monoclinic AlGa2InO6 (P2_1/m)
functional: DFT-r2SCAN
V/N: 11 Å³ per atom

orthorhombic GaGeHf (Cmcm)
functional: DFT-r2SCAN
V/N: 18 Å³ per atom

tetragonal ordered Mg0.6Hg0.4Se (I-4m2)
functional: PET-MAD-S 1.6 (machine-learned potential)
V/N: 28 Å³ per atom

D019 Fe3Sn, ε_[1-100] = +1%, uniaxial
functional: AM05
V/N: 13 Å³ per atom
experiment: unstrained Fe3Sn (P63/mmc): volume = 13.98 Å³/atom (diffraction)